First-principles data

[r2SCAN+rVV10] amorphous Hf48Si25Zr17Al10 oxide (remark: a learned potential made the glass; this method failed its lab check; its conductivities tend to be low): harmonic (Allen-Feldman) thermal conductivity at 100 K = 0.358 W/m-K, harmonic (Allen-Feldman) thermal conductivity at 150 K = 0.493 W/m-K, harmonic (Allen-Feldman) thermal conductivity at 200 K = 0.594 W/m-K, harmonic (Allen-Feldman) thermal conductivity at 250 K = 0.669 W/m-K, harmonic (Allen-Feldman) thermal conductivity at 400 K = 0.795 W/m-K, harmonic (Allen-Feldman) thermal conductivity at 500 K = 0.837 W/m-K
[r2SCAN+rVV10] film of bcc molybdenum(110) on tetragonal BaHfN2(001): minimum atom–atom distance between film and substrate = 3.37 Å, interface dipole = 2.50 eV
[r2SCAN meta-GGA] AlIrO6Y in P-31c, no. 163: rms displacement of Y along c at 298 K = 0.062 Å, rms thermal displacement of Y atoms normal to the c axis at 298 K = 0.076 Å, rms displacement of Al along c at 298 K = 0.074 Å, rms thermal displacement of Al atoms normal to the c axis at 298 K = 0.061 Å, rms displacement of Ir along c at 298 K = 0.062 Å, rms thermal displacement of Ir atoms normal to the c axis at 298 K = 0.051 Å
[r2SCAN meta-GGA] Hf2Se in P6_3/mmc, no. 194: calculated bandgap energy = 0.0 eV
[HSE06 hybrid DFT] Mg3MoO6 in R-3, no. 148: calculated bandgap energy = 3.8 eV
[r2SCAN meta-GGA] orthorhombic Gd2Mo3O12: D_calc = 4.53 g/cm³, energy relative to competing phases = 9 meV atom⁻¹, atomization energy per atom = 6.16 eV per atom [experiment: Gd2Mo3O12 (phase not stated): density 4.58 g/cm³ (single crystal)]
[r2SCAN+rVV10] C6H2ClN3O6 in P2_1/c, no. 14: volume per atom = 12 Å³/atom [experiment: volume 12.88 Å³/atom (diffraction)]
[r2SCAN+U shifted to the HSE06 gap] Ba4NiO6 in R-3c, no. 167: refractive index at 589 nm (E ⊥ c) = 2.40, index of refraction along c at a wavelength of 589 nm = 2.42
[r2SCAN meta-GGA] CCsFO3Pb (10-11) surface in P-6m2, no. 187, F-terminated, with Pb beneath, from the bulk band edges: surface IP = 6.4 eV
[r2SCAN meta-GGA] Al2Ba3O8Sc in C2/m, no. 12: bulk modulus = 104 GPa
[DFT-LDA] gray As, -1% [11-20] uniaxial strain: lowest q = 0 optical phonon frequency ν_opt (minus sign if imaginary) = 154.8 cm^-1
[r2SCAN meta-GGA] InO4Ru in P2/c, no. 13: number of electrons in occupied 2p states per O atom = 4.8, occupied O 2p band center relative to the valence band maximum = -3.42 eV
[r2SCAN meta-GGA] CHf3P in Cmcm, no. 63: electronic density of states N(EF) with SO coupling = 0.35 per eV per atom, atomization energy per atom with SOC = 6.95 eV per atom
[r2SCAN with spin–orbit coupling] Ruddlesden-Popper Ba4S10Zr3 in I4/mmm, no. 139, free holes (remark: The undoped crystal's own electrons and holes change the coefficient by 10 μV/K or more up to 10¹⁸ per cm³ at 600 K and up to 10¹⁹ at 900 K, and the second set's often at heavier doping and lower temperature too. Those values, of which some even have their sign reversed, hang on the gap, and on giving electrons and holes the same relaxation time. r2SCAN usually makes a gap too narrow. HSE06 gives these bands a gap of 1.18 eV): largest ratio of power factor to scattering time at room temperature = 15 ×10¹⁰ W/(m K² s), largest ratio of power factor to scattering time at 600 K = 28 ×10¹⁰ W/(m K² s), largest ratio of power factor to scattering time at 900 K = 41 ×10¹⁰ W/(m K² s)
[HSE06 hybrid DFT] B6NbSc2 in P6/mmm, no. 191, +3.6% shear, axes [11-20] and [1-100]: calculated bandgap energy = 0.0 eV
[r2SCAN meta-GGA] NaGeTaO5 in C2/c: bulk modulus = 91 GPa
[r2SCAN meta-GGA] Ge13Os4Y3 in Pm-3n, no. 223: volume per atom = 18 Å³/atom
[r2SCAN meta-GGA] Au2Ca3Si4 in C2/m, no. 12: free-carrier plasma frequency = 3.71 eV, vF,rms = 5.69 ×10⁵ m/s, ρλ = 22.1 ×10⁻¹⁶ Ω m², minimum plasma frequency = 2.07 eV, maximum plasma energy ħω_p = 4.90 eV, ρλ product along the best axis = 13.5 ×10⁻¹⁶ Ω m²
[r2SCAN meta-GGA] Al7Pd4Y3 in C2/m, no. 12: R(450 nm) = 53 %, R(550 nm) = 60 %, R(633 nm) = 63 %, R(650 nm) = 64 %
[HSE06 hybrid DFT] Er(OH)2Cl in P21/m, holes: thermopower at 600 K for a doping level of 1e+18 cm⁻³ = 693 μV/K, thermopower at 600 K for a doping level of 1e+19 cm⁻³ = 495 μV/K, thermopower at 600 K for a doping level of 1e+20 cm⁻³ = 301 μV/K, thermopower at 600 K for a doping level of 1e+21 cm⁻³ = 134 μV/K
[r2SCAN+rVV10] Pm-3m CoAl(110) on Fm-3m BaO(100): minimum atom–atom distance between film and substrate = 3.32 Å, interface dipole = 1.81 eV
[r2SCAN meta-GGA] V2RuRh in C2/m: magnitude of the Ru quadrupole coupling constant = 19.0 MHz, highest Ru NQR frequency = 5.67 MHz, electric field gradient Vzz at Rh = 1.47 ×10²¹ V/m², η of the EFG at Rh = 0.62
[r2SCAN meta-GGA] Be3H15Li18Rh4 in I4mm, no. 107: volume per atom = 9 Å³/atom
[HSE06 hybrid DFT] Gd2InLa in P4/mmm, no. 123 (remark: not the ground state): calculated bandgap energy = 0.0 eV
[PET-OMat-S (machine-learned potential)] ScInAl2N4 in R3m, +1.5% biaxial strain in the (0001) plane: volume per atom = 11 Å³/atom
[r2SCAN meta-GGA] CRe2Si2Th2 in C2/m, no. 12: average Bader charge of Th = 1.77 e, average Bader charge of Re = -0.58 e, average Bader charge of Si = -0.44 e, average Bader charge of C = -1.50 e
[r2SCAN meta-GGA] Pd4Pt4Ta in I4/mmm, no. 139: free-carrier plasma frequency = 5.21 eV, vF,rms = 4.08 ×10⁵ m/s, ρλ = 8.96 ×10⁻¹⁶ Ω m², minimum plasma frequency = 4.74 eV, maximum plasma energy ħω_p = 5.43 eV, ρλ product along the best axis = 8.55 ×10⁻¹⁶ Ω m²
[r2SCAN meta-GGA] MnCoAlSi in Pmmm: free-carrier plasma frequency = 4.74 eV, vF,rms = 5.31 ×10⁵ m/s, ρλ = 12.0 ×10⁻¹⁶ Ω m², minimum plasma frequency = 4.43 eV, maximum plasma energy ħω_p = 5.09 eV, ρλ product along the best axis = 9.95 ×10⁻¹⁶ Ω m²
[r2SCAN meta-GGA] Fe5P3Th in Pnma, no. 62: mean Bader atomic volume of thorium = 19.5 Å3, mean Bader atomic volume of iron = 11.0 Å3, mean Bader atomic volume of phosphorus = 16.5 Å3
[r2SCAN meta-GGA] LaSnY in I4/mmm, no. 139: number of electrons in occupied 5d states per La atom = 2.1, occupied La 5d band center relative to the Fermi level = -1.40 eV, number of electrons in occupied 4f states per La atom = 0.1, occupied La 4f band center relative to the Fermi level = -1.15 eV, number of electrons in occupied 4d states per Y atom = 2.0, occupied Y 4d band center relative to the Fermi level = -1.48 eV
[r2SCAN meta-GGA] CuNNiSr2 in P4/mmm, no. 123: elastic stiffness constant C11 = 117 GPa, elastic stiffness constant C12 = 22.7 GPa, elastic stiffness constant C13 = 33.1 GPa, elastic stiffness constant C44 = 25.0 GPa, elastic stiffness constant C66 = 23.0 GPa
[r2SCAN meta-GGA] Ga2Mg6N in Fm-3m, no. 225 (remark: metallic, and in good metals electrons carry most of the heat): electronic part of the thermal conductivity at room temperature derived from the electrical resistivity via the W–F law = 42 W/m-K, bulk/shear modulus ratio = 2.02, longitudinal wave velocity = 5.62 km/s, speed of sound (transverse waves) = 3.07 km/s, average acoustic velocity = 3.42 km/s, Debye temperature TD = 393 K, minimum phonon thermal conductivity = 0.97 W/m-K